First-principles data

Task: estimate the r2SCAN with HSE06 band edges result for Mg on La's site in Ca2LaNbO6 [R3] (in the growth that favours it most) (remark: further charges may be stable).
Answer: defect formation energy at mid-gap 0.23 eV

Experimentally, unstrained SiC (4H, P63mc) has a band gap of 3.2 eV (298 K).
Q: What does GW (G0W0@r2SCAN) give for silicon carbide [P3m1] ((112̄0) in-plane biaxial strain of +2%, no out-of-plane cell relaxation)?
A: The calculated bandgap energy is 2.63 eV.

Task: estimate the HSE06 result for Cd3 S1 Te3 Zn1 [Pmm2] (-2% uniaxial deformation along [001]).
Answer: lowest zone-center optical phonon frequency (negative if imaginary) 34.62 1/cm

Task: estimate the r2SCAN result for Al1 O6 Sc1 Te1 [P321].
Answer: crystal density 5.08 g/cm3, ΔE vs. competing phases 24 meV atom⁻¹ and cohesive energy of the solid 5.51 eV atom⁻¹

Task: estimate the HSE06 result for Co1 Ga2 Ta1 [F222].
Answer: calculated bandgap energy 0.00 eV

Q: What does r2SCAN with HSE06 band edges give for V_O in delafossite copper indium oxide (defect formation energy minimized over growth conditions) (remark: further charges may be stable)?
A: The formation energy at the VBM for charge state 0 is 2.62 eV.

Q: What does r2SCAN give for Ca1 O12 S3 Zr1 [R3c]?
A: The S–O nearest-neighbor distance is 1.44 Å, the Zr–O nearest-neighbor distance is 2.07 Å and the Ca–O nearest-neighbor distance is 2.29 Å.

Q: What does r2SCAN+U give for F6 Nb1 V1 [Fm3̄m] (remark: elastically unstable)?
A: The crystal density is 3.26 g/cm3.

Q: What does r2SCAN give for B3 H12 La1 [Fm3̄c]?
A: The La 5d orbital occupancy per atom is 1.4, the occupied La 5d band centre relative to the VBM is -1.85 eV, the La 4f orbital occupancy per atom is 0.2, the occupied La 4f band centre relative to the VBM is -0.52 eV, the B 2p orbital occupancy per atom is 2.7 and the occupied B 2p band centre relative to the VBM is -0.88 eV.

Q: What does rev-vdW-DF2 give for Mo3 Re1 S6 Te2 [Imm2] ((010) in-plane biaxial strain of +1.5%)?
A: The volume per atom is 19.9 Å³/atom.

Q: What does r2SCAN+rVV10 give for Br7 Cs2 I1 [I4/mmm]?
A: The energy above the convex hull is 50 meV atom⁻¹, the cohesive energy of the solid is 2.20 eV atom⁻¹, the crystal density is 3.91 g/cm3 and the ΔEf with SOC is -0.857 eV atom⁻¹.

Q: What does r2SCAN + spin-orbit coupling give for Nb6CoAl [Pm-3]?
A: The magnetization due to electron spin is 0.08 T.

Q: What does r2SCAN give for Sc12AgIn3 [P4/mmm]?
A: The crystal density is 4.51 g/cm3.

Q: What does r2SCAN+D3(BJ) give for Ag1 H1 Se1 [Aem2]?
A: The lowest zone-center optical phonon frequency (negative if imaginary) is 47.85 1/cm.

Task: estimate the HSE06 result for Cuᵢ diffusion in rutile titanium dioxide [P4₂/mnm] (+2 charge state, unpaired electrons: 1).
Answer: ΔEm ([0 0 1] direction) 0.30 eV

Task: estimate the r2SCAN+rVV10 result for BaAu2SiTe4 [I222] (at 300 K).
Answer: phonon thermal conductivity 0.57 W/(m K), lattice contribution to thermal conductivity in the isotopically pure limit 0.57 W/(m K), phonon thermal conductivity κph in grains of size 100 nm 0.50 W/(m K), lattice thermal diffusivity αL 0.47 mm²/s, isochoric volumetric heat capacity 1.22 MJ/(m³ K) and mode-heat-capacity-weighted average anharmonic linewidth as a percentage of frequency 4.8

Q: What does r2SCAN give for Au1 Pd4 S1 [C2/c]?
A: The ⟨q_Bader⟩(Pd) is 0.11 e, the ⟨q_Bader⟩(Au) is -0.18 e and the ⟨q_Bader⟩(S) is -0.28 e.

Task: estimate the r2SCAN result for N5 Sr1 V1 Zr2 [P2₁].
Answer: magnetization M 0.00 μ_B/atom

Q: What does r2SCAN give for Mn1 Ru1 Si1 V1 [F4̄3m]?
A: The real permittivity ε′ at 633 nm is 28 and the optical dielectric constant (imaginary part, 633 nm) is 49.

Q: What does r2SCAN give for C3 Sc2 Si3 V4 [C2/c]?
A: The occupied C 2p band center relative to the Fermi level is -4.01 eV.

Q: What does r2SCAN+rVV10 with HSE06 band edges give for Fm3̄m RbBr(110) covered by Fm3̄m K₂PtCl₆(110), lattice match 2?
A: The valence-band edge of K₂PtCl₆ above that of RbBr is -1.08 eV and the conduction-band edge of K₂PtCl₆ above that of RbBr is -3.52 eV.

When SrO (Fm-3m) is measured, the shear modulus is 58.7 GPa. When SrO (cubic, Fm-3m) is measured, the Young's modulus is 143 GPa (polycrystal, 293 K, isotropic average from single-crystal data).
Task: estimate the r2SCAN result for B2 strontium oxide.
Answer: rigidity modulus 34 GPa and Young's modulus 92 GPa

Q: What does AM05 give for Rb2CdTiO4 [I-4]?
A: The volume per atom is 18.8 Å³/atom.

Q: What does r2SCAN give for Ge2 Mn3 [R3̄m]?
A: The calculated bandgap energy is 0.00 eV.

Task: estimate the r2SCAN+rVV10 shifted to the HSE06 gap result for I4 Np1 [C2/c].
Answer: calculated onset energy in excess of the band gap Eg 0.05 eV, direct absorption onset at α = 10 μm⁻¹ 2.26 eV, direct absorption coefficient at 589 nm 7.3 per μm and ideal PCE at 0.5 μm absorber thickness (direct transitions only) 28.7 %

Task: estimate the r2SCAN result for Rb4Ac3InO8 [R-3m].
Answer: calculated bandgap energy 2.05 eV

Q: What does r2SCAN give for Al2 Ni9 Sb1 [P4/mmm]?
A: The B0 is 197 GPa.

Task: estimate the r2SCAN+rVV10 result for Pmmn RuB2(001) on P42/mnm SnO2(110), fit 4.
Answer: minimum atom–atom distance between film and substrate 1.92 Å and interface dipole potential -2.62 eV

Task: estimate the r2SCAN result for the (0 0 1) facet of Ir1 O12 Sr4 Ti3 [P4/m] (terminated by Ti₂O₄ over Sr₂O₂, from the bulk band edges).
Answer: surface ionization potential (IP) 5.51 eV

Task: estimate the r2SCAN result for K2 O8 Pr1 Rb1 V2 [C2/m].
Answer: ΔHf -2.76 eV atom⁻¹

Task: estimate the r2SCAN+D4 result for neutral V_Cl in rubidium calcium chloride [R3c] (30-site supercell).
Answer: calculated maximum bandgap in the neighbourhood of the Fermi energy 4.013 eV and calculated energy of the lowest unoccupied state relative to the highest occupied state 0.817 eV

Q: What does r2SCAN with HSE06 band edges give for Mn_Cu in Ag3 Cu3 P2 S8 [P1] (1a (0.49, 0.86, 0.75))?
A: The (0/+) donor level above the valence band is 1.62 eV, the donor ionization energy (0/+) is 0.71 eV, the (2-/0) transition level above the valence band is 2.17 eV and the (2-/0) transition level below the conduction band is 0.16 eV.